* orthorhombic ZnDy2S4 (No. 62), S_{Zn} center: r2SCAN with HSE06 band edges zero-phonon transition energy for electron capture by the q = -1 defect 1.95 eV, Franck-Condon shift dFC for capture of an electron by a center of charge -1 0.66 eV, average vibrational quantum for electron capture by a centre of charge -1 23 meV, HR factor S, lower limit (e⁻ capture, charge state -1) 28.4, classical barrier for electron capture by multiphonon emission at a center of charge -1 0.63 eV, emission peak energy for radiative electron capture in charge state -1 1.29 eV
* tetragonal CdCaCs2As2 (No. 115): r2SCAN+rVV10 shifted to the HSE06 gap refractive index for 589 nm light polarised normal to the c axis 3.20, refractive index nc at 589 nm 3.12
* Na2MnSe3 (C2/m): r²SCAN m*h,a 0.72 m_0, hole mass along the b-axis 0.74 m_0, mh* (⊥ ab plane) 6.1 m_0
* KMgB4 (P6/mmm): r²SCAN computed Eg 0.0 eV
* rhombohedral NiIn2Co5 (No. 160), -1% isotropic strain within the (10-10) plane: HISS (remark: doubtful: the cells may be in different spin or electronic states, so their differences needn't come from the stated change) near-Fermi-level density of states (DOS, window half-width ≈ 0.2 eV) 0.162 states/eV per atom, spin polarisation of the electronic states near the Fermi level 17.18 %, maximum local spin moment 2.395 μ_B
* monoclinic C9H3Co2FO6 (No. 15): r2SCAN+rVV10 shifted to the HSE06 gap real part of the refractive index at 589 nm with the electric field 13° off the a axis 1.57, refractive index for 589 nm light polarised parallel to the b-axis 1.83, refractive index n for 589 nm light polarised at 38° to the c axis 1.87
* Ni2ZnSn4 (R-3m): OFR2 (remark: doubtful: it includes the strain energy of another functional's geometry) enthalpy of formation -0.2 eV per atom
* rock salt GaTe, +2.25% isotropic strain within the (001) plane: optB88-vdW (remark: without LO-TO splitting) highest-frequency Γ mode without LO–TO splitting 103 cm⁻¹ [lab value: unstrained GaTe (C2/m): highest zone-centre phonon 284 cm⁻¹ (Raman scattering)]
* ThSi2-type BaGe2: r2SCANh cell volume per atom 28 Å3/atom [lab value: volume 27.93 Å³/atom (diffraction)]
* beta-Si3N4 (P63/m), Si on N's site next to Ti on Si's site: HSE E(+3/+2) - E_VBM 1.51 eV, E_CBM - E(+3/+2) 4.26 eV, E(+2/+1) - E_VBM 1.73 eV, E_CBM - E(+2/+1) 4.04 eV, E(+1/0) - E_VBM 2.61 eV, E_CBM - E(+1/0) 3.17 eV
* rhombohedral CuGeAsTe (No. 160), C_{i} center: r2SCAN+rVV10 (remark: with the framework broken) single-atom carbon binding energy in the host -3.01 eV
* monoclinic MoVS2Te2 (No. 8): r2SCAN+D3(BJ) magnetic moment per atom 0.2 μ_B/atom
* tetragonal Sn5SbTe4 (No. 87): r2SCAN+rVV10 bulk elastic modulus 48 GPa
* orthorhombic WLu2O6 (No. 19): r²SCAN electron DOS effective mass 15 m_0, CB effective density of states at 300 K 1.4e+21 cm^-3, energy offset of the second conduction band from the first 0.00 eV, effective mass of holes 12 m_0, density of states effective mass of holes 14 m_0, effective density of states in the valence band at 300 K 1.3e+21 cm^-3
* Cu4Te5Se (Pmmn): HSE computed Eg 0.0 eV
* monoclinic Ti5Ge (No. 11): r²SCAN ρ 5.21 g/cm³, formation energy with respect to competing phases 54 meV/atom, cohesive energy 4.83 eV per atom, D(EF) 0.72 per eV per atom
* rhombohedral PtFe2Mn (No. 166): HSE (remark: not the ground state) cell volume per atom 14 Å3/atom
* HfSnSb (P4/nmm): r²SCAN Fermi-level DOS including spin-orbit effects 0.38 per eV per atom
* amorphous Ge35Sb32Te33: r2SCAN+rVV10 (remark: a learned potential made the glass) isochoric specific heat capacity from harmonic phonons at 100 K 0.182 J/(g K), isochoric specific heat capacity from harmonic phonons at 150 K 0.207 J/(g K), isochoric specific heat capacity from harmonic phonons at 200 K 0.218 J/(g K), isochoric specific heat capacity from harmonic phonons at 250 K 0.223 J/(g K), isochoric specific heat capacity from harmonic phonons at 300 K 0.227 J/(g K), isochoric specific heat capacity from harmonic phonons at 400 K 0.230 J/(g K)
* rhombohedral MoWTaAs3 (No. 146): GGA-PBEsol enthalpy of formation -0.3 eV per atom
* a-Al0.61P0.25Si0.14O1.82: r2SCAN+rVV10 (remark: a learned potential made the glass; this method failed its lab check; its conductivities tend to be low) κAF at 300 K 0.988 W/m-K, coefficient of thermal diffusivity at 300 K 0.481 mm²/s
* LuAuGe (P63mc): r²SCAN Ge quadrupolar coupling constant CQ (absolute value) 23.1 MHz, frequency of the uppermost Ge NQR line 3.85 MHz
* orthorhombic TiSi3C4 (No. 25): PBEsol+DMFT maximum dynamically screened moment of a d shell in the paramagnetic state 0.000 μ_B, max. instantaneous d moment 1.429 μ_B
* monoclinic PrPbO2Cl (No. 11): HSE (remark: 4f levels left out) computed smallest direct band-gap energy Eg,dir 4.30 eV, computed Eg (with SOC) 3.96 eV, computed spin-orbit-corrected direct band-gap energy 4.18 eV
* orthorhombic In2Zn3La3 (No. 63): r²SCAN enthalpy of formation -0.5 eV per atom
* full-Heusler Co2TiGe, -1% isotropic strain within the (110) plane: r²SCAN (remark: without LO-TO splitting) highest-frequency Γ mode without LO–TO splitting 276 cm⁻¹
* orthorhombic SnNiSe4 (No. 74): HSE computed smallest direct band-gap energy Eg,dir 0.18 eV, computed Eg (with SOC) 0.06 eV, computed spin-orbit-corrected direct band-gap energy 0.19 eV
* orthorhombic W5Ta (No. 65): HISS lowest optical-branch frequency at the BZ center (negative for an imaginary mode) 161.6 cm⁻¹
* Ti–Ga2AsSb(110) interface: r2SCAN with HSE06 band edges (remark: this method failed a lab check: a barrier's change between two contacts on one III–V crystal; this method failed a lab check: a barrier's change between two nitrides or other such compounds on Si or Ge) n-type Schottky barrier 0.09 eV, p-type Schottky barrier 0.32 eV
* orthorhombic ordered Ta2.5Nb2.5Mn (No. 25), Pmm2 chemical order, 52% hetero-pairs: optB88-vdW near-Fermi-level density of states (DOS, window half-width ≈ 0.4 eV) 1.024 states/eV per atom
* UPdGa (P31m), neutral U vacancy, 27-atom cell, from the pure elements: GGA-PBEsol formation energy 1.5 eV
* Pb2Bi2Se5 (P-3m1): r2SCAN+rVV10 mean Pb Bader volume 25.2 Å3, mean Bi Bader volume 24.7 Å3, mean Se Bader volume 32.2 Å3